First-principles data

Zn4CoO5 in P3m1, #156, (11-20) face, Zn4CoO5 termination above Zn4CoO5, pattern: 1 of 2 that end so / r2SCAN+U / out-of-plane displacement of outer cobalt atoms (positive away from the slab centre) -0.17 angstrom / out-of-plane displacement of outer oxygen atoms (positive away from the slab centre) 0.00 angstrom / out-of-plane displacement of outer zinc atoms (positive away from the slab centre) -0.24 angstrom
LaCrN2 in Cmce, #64 / r2SCAN / zz component of the La electric-field-gradient tensor in its principal axis system -17.3 ×10²¹ V/m² / η of the EFG at La 0.39 / abs(CQ) for La 86.1 MHz / highest-frequency La NQR line 18.2 MHz / zz component of the Cr electric-field-gradient tensor in its principal axis system -5.10 ×10²¹ V/m² / η of the EFG at Cr 0.22
TlF3(010) [Pnma]/Ca4As2O(001) [I4/mmm] interface / r2SCAN+rVV10 / separation work 2.71 J/m² / shortest interatomic distance across the interface 1.95 angstrom
RbCaCl3 in R3c, (11-20) surface, 3.8 Å film / PBEsol / γ_surf 0.27 J/m²
CuMn2F9 in C2/m, #12 / r2SCAN+U / copper 3d occupation number per atom 9.0 / Cu 3d-band center vs. EF (occupied states) -3.78 eV / manganese 3d occupation number per atom 4.6 / Mn 3d-band center vs. EF (occupied states) -4.74 eV / fluorine 2p occupation number per atom 5.6 / F 2p-band center vs. EF (occupied states) -4.07 eV
Rb2KCdH5 in I4/mcm, #140 / r2SCAN / electron effective mass mn* (density of states) 0.58 mₑ / conduction-band effective DOS at 300 K 1.1e+19 cm^-3 / energy distance from the lowest conduction band to the next 0.05 eV / hole effective mass mp* 1.7 mₑ / hole DOS mass mdh 1.6 mₑ / effective density of states for holes at T = 300 K 5e+19 cm^-3
F-43m GaAs(110) on Fd-3m La2Hf2O7(110) / r2SCAN+rVV10 with HSE06 band edges / valence band offset (film relative to the substrate) 3.38 eV / conduction band offset (film relative to the substrate) -1.22 eV
La4Ga6O15 in Ima2 / r2SCAN (remark: signs depend on the cell's orientation) / electro-optic tensor element r42 -2.12 pm/V / electro-optic tensor element r51 0.94 pm/V / electro-optic tensor element r13 -0.53 pm/V / electro-optic tensor element r23 -0.44 pm/V / electro-optic tensor element r33 0.03 pm/V
Y3In2Al4 in C2/m, #12 / r2SCAN / resistivity–mean free path product along the worst axis 25.2 ×10⁻¹⁶ Ω m²
Ba2Cu3Ge5 in Ibam, #72 / r2SCAN / average volume per atom 20.4 Å³ per atom
BaTiS3 in P21/m, #11 / r2SCAN+rVV10 / shear modulus of elasticity 17.4 GPa / modulus of elasticity 45.7 GPa / Poisson's coefficient ν 0.31 / density 3.86 g/cc / incompressibility K 32.2 GPa / A^U 4.5 [measured: BaTiS3 (P63/mmc): bulk modulus 55.4 GPa (powder, synchrotron XRD in a diamond anvil cell)]
Mg3Si2O5(OH)4 in P31m / r2SCAN+rVV10 and r2SCAN / Fröhlich coupling constant α for electrons 1.95 / stabilisation energy of the electron polaron 182 meV / polaron mass for electrons 0.75 mₑ / Fröhlich α (holes) 5.84 / effective LO phonon energy ħω_LO 91 meV